Formula & Symmetry & System & experiment & Functional & Remark & Result \\
\hline
MoIn2Ba3O9 & Immm & - & - & r²SCAN shifted to the HSE06 gap & - & refractive index at 589 nm (along a) 2.23; refractive index at 589 nm (along b) 2.24; refractive index at 589 nm (along c) 2.23 \\
ordered Hf0.25Zr0.75Mn2 & R3m & - & - & r²SCAN + spin-orbit coupling & - & orbital moments (spins along [110], Hf) -0.003 μB \\
PdCo4 & I4/m & u: 4.1, double counting: fixed, bands: pbesol, kelvin: 600 & - & PBEsol+DMFT at 600 K with U = 4.1 eV and a fixed double counting, paramagnetic & - & paramagnet's gap by DMFT 0.0 eV; mass enhancement by DMFT 1.86; electronic heat capacity coefficient γ by DMFT, per formula unit 58.6 mJ/(mol K²); paramagnet's largest lasting local moment along one axis by DMFT 0.78 μB; largest instantaneous local moment along one axis by DMFT 1.64 μB \\
Mg3Se2S & Cc & substitutional F impurity at the Se site, site 4a at 0.38 0.25 0.63, in the growth that favours it most & - & r²SCAN+rVV10 with HSE06 band edges & - & formation energy with Fermi level in mid gap 0.95 eV \\
Pu2InCl6 & P-31m & - & - & r²SCAN+rVV10 & - & volume 33 Å³ per atom \\
Ag2MnSbS4 & Pmn21 & - & - & DFT (r2SCAN) & - & field gradient Vzz (Ag) 4.09 ×10²¹ V/m²; field gradient's asymmetry (Ag) 0.07; field gradient Vzz (Mn) 1.05 ×10²¹ V/m²; field gradient's asymmetry (Mn) 0.92; quadrupole coupling size (Mn) 8.35 MHz; highest NQR line (Mn) 2.24 MHz \\
Bi2Te3 on ZrSe3 & - & - & - & r²SCAN+rVV10 with HSE06 band edges & - & electron barrier from the lower sheet into the upper -0.445 eV \\
AlPt6Nb & P4/mmm & - & - & DFT (r2SCAN) & - & mean Bader charge (Nb) 1.75 e; mean Bader charge (Pt) -0.64 e; mean Bader charge (Al) 2.08 e \\
HfBi2CaO6 & R3 & - & - & DFT (r2SCAN) & - & powder d 8.12 pm/V; largest d with pump and harmonic polarised alike 10.9 pm/V; Miller ratio 0.125 pm/V \\
SnMgTe2 & R-3m & CB electrons & - & HSE06 + spin-orbit coupling & - & highest power factor over relaxation time (300 K) 16 ×10¹⁰ W/(m K² s); highest power factor over relaxation time (600 K) 50 ×10¹⁰ W/(m K² s); highest power factor over relaxation time (900 K) 93 ×10¹⁰ W/(m K² s) \\
InMg2Ba3 & Cmmm & - & - & DFT (r2SCAN) & - & interband ε2 (0.5 eV) 64; interband ε2 (0.75 eV) 31; interband ε2 (1 eV) 20; interband ε2 (1.25 eV) 15; interband ε2 (1.5 eV) 16; interband ε2 (2 eV) 12 \\
SnHf2S2Se4 & P3m1 & at 1 GPa & - & HSE06+D3 & - & change in volume -4.107 % \\
ordered Zr0.5Ti0.5S2 & P2/m & - & - & r²SCAN+rVV10 & - & rms displacement along one axis at 298 K (Zr) 0.104 Å; rms displacement along one axis at 298 K (Ti) 0.124 Å; rms displacement along one axis at 298 K (S) 0.089 Å \\
CrMgLa2O6 & P-1 & - & - & r²SCAN+U & - & elastic constant (C11) 253 GPa; elastic constant (C12) 127 GPa; elastic constant (C13) 114 GPa; elastic constant (C22) 243 GPa; elastic constant (C23) 112 GPa; elastic constant (C33) 291 GPa \\
InSr3P & C2/m & - & - & r²SCAN+rVV10 & - & colour CIELAB (L*) 70; colour CIELAB (a*) -2; colour CIELAB (b*) 4; colour CIELAB (C*) 4 \\
ordered Cd0.5Zn0.5Se & Cm & native Cd interstitial & - & hybrid DFT (HSE06) & further charges may be stable & transition level above valence band (+2/+1) 1.78 eV; transition level below conduction band (+2/+1) 0.07 eV; transition level above valence band (+1/0) 1.83 eV; transition level below conduction band (+1/0) 0.02 eV \\
HgLi2Te2 & Fdd2 & carriers: both & - & HSE06 with spin-orbit coupling where it matters, over all directions & - & electron effective mass 0.26 electron masses \\
ZnTb2BaO5 & Pnma & - & volume = 14.15 Å³/atom (diffraction) & DFT (r2SCAN) & - & volume 14 Å³ per atom \\
dithallium selenide (Tl2Se) & P-3m1 & - & - & DFT (PBEsol) & - & density of states within about 0.2 eV of the Fermi level 0.088 states/eV per atom \\
RaClF & P4/nmm & - & - & r²SCAN+rVV10 shifted to the HSE06 gap & - & refractive index at 589 nm (across c) 1.72; refractive index at 589 nm (along c) 1.71 \\
ordered GeSe0.25S0.25Te0.5 & I-4 & - & - & DFT (r2SCAN) & - & density of states within about 0.2 eV of the Fermi level 0.362 states/eV per atom \\
La2Ni2Zn3Al & Cm & - & - & DFT (r2SCAN) & - & electrons per atom (filled shells, Zn 3d) 9.9; band centre from the Fermi level (filled shells, Zn 3d) -7.34 eV; electrons per atom (filled shells, Al 3p) 2.5; band centre from the Fermi level (filled shells, Al 3p) -2.62 eV \\
HfSSe & P2 & - & - & DFT-LDA & - & volume 27 Å³ per atom \\
In2Au & C2/c & - & In2Au (Fm-3m): resistivity = 6.3 μΩ cm (273 K) & DFT (PBEsol) & - & phonon-limited resistivity at 300 K 14 μΩ cm \\
Mg6La2Ge3 & P-62m & - & - & DFT (r2SCAN) & - & resistivity times mean free path along worst axis 102 ×10⁻¹⁶ Ω m² \\
FeSrF6 & R-3m & - & - & DFT (r2SCAN) & - & mean spins with what they induce (Fe) 3.98 μB \\
Ti2Se2S & R-3m & - & - & r²SCAN+rVV10 & - & unscreened plasma energy of free electrons 3.03 eV; least unscreened plasma energy over polarisations 1.60 eV; lowest plasmon 6.33 eV; sunlight absorbed by an opaque piece 54 %; daylight through a 10 nm film 37 %; width of hyperbolic range 0.38 eV \\
ordered Ba0.8Sr0.2O & I4/m & - & - & DFT (r2SCAN) & - & magnetic moment 0.0 μB per atom \\
PaTlTeO6 & P-31c & - & - & r²SCAN shifted to the HSE06 gap & - & refractive index at long wavelengths 1.93; electronic permittivity 3.73; refractive index at 589 nm 1.98; birefringence at long wavelengths 0.111; birefringence at 589 nm 0.118; Abbe number 24 \\
Cu2CoZr3 & Cmmm & - & - & DFT (r2SCAN) & - & states at the Fermi level per eV per atom of its element (Zr 4d) 0.75; states at the Fermi level per eV per atom of its element (Co 3d) 0.18; states at the Fermi level per eV per atom of its element (Cu 3d) 0.12 \\
Zn4CuHf5 & P4/mmm & - & - & DFT (r2SCAN) & - & states at the Fermi level per eV per atom of its element (Hf 5d) 0.82; states at the Fermi level per eV per atom of its element (Cu 3d) 0.32; states at the Fermi level per eV per atom of its element (Zn 3d) 0.011 \\
Cu2Mn & Pnma & - & - & PBEsol+DMFT & - & largest lasting moment of a d shell in the paramagnet 3.270 μB; largest instantaneous moment of a d shell 3.470 μB \\